Computed values

Calculations on LaP (No. 194) with GGA-PBEsol yield a lowest optical phonon at the zone centre (negative if imaginary) of 44.00 cm⁻¹.

With PET-OMAD-S (machine-learned potential), we obtain for HfTi2VSi8 (No. 6) a lowest optical phonon at the zone centre (negative if imaginary) of 132.1 cm⁻¹.

Calculations on Hf2CP (P-3m1) with GGA-PBE yield a lowest optical phonon at the zone centre (negative if imaginary) of 126.4 cm⁻¹.

Calculations on hexagonal MoP ((0001) biaxial strain, ε = +2.4%) with GGA-PBEsol yield a lowest optical phonon at the zone centre (negative if imaginary) of 384.6 cm⁻¹.

With GGA-PBEsol, we obtain for marcasite-type RuAs2 (Pnnm) (+1% biaxial strain in the (001) plane) a lowest optical phonon at the zone centre (negative if imaginary) of 126.9 cm⁻¹, a mean lattice thermal conductivity at 300 K of 30.34 W/(m K) and a mean lattice thermal conductivity at 300 K with a single isotope of each element of 32.27 W/(m K). When unstrained RuAs2 (Pnnm) is measured, the thermal conductivity is 16 W/(m K) (polycrystal, 295 K, laser flash).

With MACE-MPA-0 (machine-learned potential), we obtain for AlNbRu2 (No. 123) a lowest optical phonon at the zone centre (negative if imaginary) of 151.8 cm⁻¹.

Calculations on Hf2NbCN2 (No. 164) with GGA-PBEsol yield a lowest optical phonon at the zone centre (negative if imaginary) of 120.0 cm⁻¹.

Calculations on SrSnGe (No. 187) with GGA-PBEsol yield a lowest optical phonon at the zone centre (negative if imaginary) of 36.19 cm⁻¹.

With GGA-PBEsol, we obtain for θ-CuGa2 a lowest optical phonon at the zone centre (negative if imaginary) of 70.56 cm⁻¹.

With PBE+D3(BJ), we obtain for CdO (No. 225) (biaxially strained by +1.5% in the (111) plane, cell otherwise fixed) a lowest optical phonon at the zone centre (negative if imaginary) of 222.1 cm⁻¹.

With GGA-PBEsol, we obtain for GaAl2P2As (No. 119) a lowest optical phonon at the zone centre (negative if imaginary) of 91.36 cm⁻¹, a mean lattice thermal conductivity at 300 K of 37.78 W/(m K), a lattice thermal conductivity across the c axis at 300 K of 42.56 W/(m K), a mean lattice thermal conductivity at 300 K with a single isotope of each element of 38.54 W/(m K), a mean electronic relative permittivity of 9.563 and a long-wavelength refractive index (mean over directions) of 3.092.

Calculations on Al2AsSb (P-4m2) (-2% biaxial strain in the (001) plane) with rSCAN yield a lowest optical phonon at the zone centre (negative if imaginary) of 84.07 cm⁻¹.